crystal	space group	case	theory	remark	result	expt.
Ba3SrN2F2	Cm	neutral Ba vacancy, site 2a at 0 0 0, Ba-rich	DFT-r2SCAN	-	unrelaxed formation energy 4.32 eV; change of net moment 0.0 μB	-
tetragonal B$_{2}$CoLaRu	I$\bar{4}$m2	-	DFT-r2SCAN	-	mean interband ε2 from 800 to 2500 nm 22	-
orthorhombic IrRu$_{3}$	Pmmm	-	DFT-r2SCAN	-	density of states within about 0.2 eV of the Fermi level 0.920 states/eV per atom; mean Fermi velocity 5.915 10⁵ m/s; Drude plasma energy (mean over directions) 9.704 eV; resistivity times mean free path, ρλ (mean over directions) 4.062 10⁻¹⁶ Ω m²	-
CeCu2Sn2	P4/nmm	-	DFT-r2SCAN	-	states at Fermi level with spin-orbit coupling 0.41 per eV per atom	-
rhombohedral Pd$_{2}$SbSr	R$\bar{3}$m	-	DFT-r2SCAN	-	quadrupole coupling size (Pd) 156 MHz; highest NQR line (Pd) 46.7 MHz; field gradient Vzz (Sb) -2.20 ×10²¹ V/m²; field gradient's asymmetry (Sb) 0.00; quadrupole coupling size (Sb) 28.9 MHz; highest NQR line (Sb) 8.66 MHz	-
orthorhombic C$_{2}$Ca$_{2}$Re (112)	Pnma	-	DFT-r2SCAN	-	work function 2.97 eV	-
orthorhombic fluorine (F)	Cmce	at 1 GPa	r2SCAN+D3(BJ)	-	lowest optical phonon at the zone centre (negative if imaginary) 33.11 cm⁻¹	-
W(110) [Im$\bar{3}$m] contact to CuI(100) [F$\bar{4}$3m]	-	-	r2SCAN+rVV10 with HSE06 band edges	this method failed a lab check: a barrier's change between two metals on one substrate	electron barrier 1.98 eV; hole barrier 0.573 eV	-
K2S3O6	Pnma	-	DFT-r2SCAN	-	volume 17.5 Å³/atom	volume 17.43 Å³/atom (diffraction)
rhombohedral As$_{2}$Ga$_{4}$InSb$_{3}$ (11$\bar{2}$0)	R3m	8.5 Å film	DFT-HSE06	-	surface ionization energy 5.08 eV	-
BaZn2Si2O7	Cmcm	(110) surface, ending in 2 O over Si	DFT-r2SCAN	-	filled surface states above valence top 0.51 eV; tensile surface stress averaged over directions -0.2 N/m	-
BaZrO$_{3}$(110) [Pm$\bar{3}$m] grown on CdSe(110) [F$\bar{4}$3m]	-	-	r2SCAN+rVV10	-	work of separation 1.05 J/m²; shortest distance across 2.32 Å; interface dipole -1.02 eV	-
V2MoO6	P42/mnm	-	r2SCAN+U	-	resistivity times mean free path along worst axis 41.1 ×10⁻¹⁶ Ω m²; spin polarisation of current 100 %	-
rhombohedral chromic sulfate (Cr$_{2}$(SO$_{4}$)$_{3}$)	R$\bar{3}$	-	PBE+D3	D3 may have made this false	spin moment of Cr 2.40 μB	-
cubic Mg$_{3}$S$_{4}$Zn	P$\bar{4}$3m	-	G0W0@r2SCAN, before the exciton	-	calculated band gap by G0W0, before the exciton 5.00 eV	-
orthorhombic Ba$_{3}$Se$_{7}$Th	Imm2	-	revPBE	-	lattice constant a 5.923 Å; lattice constant b 12.723 Å; lattice constant c 9.733 Å	-
hexagonal AsPtSm	P6$_{3}$/mmc	-	DFT-r2SCAN	-	shear modulus 51.3 GPa; Young's modulus 135 GPa; Poisson ratio 0.31; density 11.1 g/cm³; hydrostatic bulk modulus 114 GPa; universal anisotropy index 0.25	-
ZrCuAuZn	F-43m	-	MACE-MPA-0 (machine-learned potential)	-	volume 16.8 Å³/atom	-
double perovskite La$_{2}$NiO$_{6}$Pt	-	-	r2SCAN+U	-	rms displacement along one axis at 0 K (La) 0.033 Å; rms displacement along one axis at 0 K (Ni) 0.039 Å; rms displacement along one axis at 0 K (Pt) 0.025 Å; rms displacement along one axis at 0 K (O) 0.057 Å	-
CrVS3	R-3	-	DFT-HSE06	-	calculated least direct gap 1.52 eV	-
AgNO2	C2	-	r2SCAN+rVV10	-	electron mass (along b) 1.1 m_e; electron mass (along c) 1.7 m_e	-
triclinic C$_{8}$H$_{7}$BrO$_{2}$	P$\bar{1}$	at 8 GPa	r2SCAN+D3(BJ)	doubtful	hole mass (harmonic mean over directions) 1.811 m_e	-
MnGeAs2	I-42d	-	optB86b-vdW	-	volume 23.0 Å³/atom	-
tetragonal Ga$_{4}$Ru$_{5}$V	P4/mmm	-	DFT-r2SCAN	-	states at the Fermi level 0.58 per eV per atom	-
orthorhombic La$_{2}$PdPtSn$_{4}$	Amm2	-	DFT-r2SCAN	-	field gradient Vzz (Pd) 0.97 ×10²¹ V/m²; field gradient's asymmetry (Pd) 0.40; quadrupole coupling size (Pd) 15.5 MHz; highest NQR line (Pd) 4.50 MHz	-
zinc-blende SiGe	F-43m	B on Si's site next to a vacancy of Si, an ordered alloy	DFT-r2SCAN	B_Si–v_Si can rearrange into a lower defect; B_Si(-1) can rearrange into a lower defect	binding energy (positive if they attract) (B_Si(-1) + v_Si(+1) → B_Si–v_Si(0)) 0.34 eV; binding energy (positive if they attract) (B_Si(-1) + v_Si(0) → B_Si–v_Si(-1)) 0.14 eV; binding energy (positive if they attract) (B_Si(-1) + v_Si(-1) → B_Si–v_Si(-2)) -0.23 eV	-
AcSBr	P4/nmm	-	PET-MAD-S 1.6 (machine-learned potential)	without LO-TO splitting	top optical phonon 242 cm-1	-
orthorhombic SbScTe (010)	Pnma	8.1 Å film	DFT-r2SCAN	-	surface energy 0.70 J/m2	-
hexagonal Ga$_{3}$La$_{3}$Ni$_{2}$	P$\bar{6}$2m	-	DFT-r2SCAN	-	field gradient Vzz (La) 9.28 ×10²¹ V/m²; field gradient's asymmetry (La) 0.94; quadrupole coupling size (La) 46.2 MHz; highest NQR line (La) 8.96 MHz; field gradient Vzz (Ni) 7.70 ×10²¹ V/m²; field gradient's asymmetry (Ni) 0.00	-
Ca5Y3S8	R-3m	-	DFT-r2SCAN	-	elastic constant (C11) 138 GPa; elastic constant (C12) 35.8 GPa; elastic constant (C13) 48.8 GPa; elastic constant (C33) 124 GPa; elastic constant (C44) 63.2 GPa; elastic constant (C14) -18.4 GPa	-
orthorhombic CrF$_{6}$In$_{2}$Rb	Pnnm	-	r2SCAN+U	-	energy above hull 44 meV/atom; density 4.26 g/cm³	-
TlAgBe2Cl6	C2/c	-	DFT-r2SCAN	-	volume 23.2 Å³/atom	-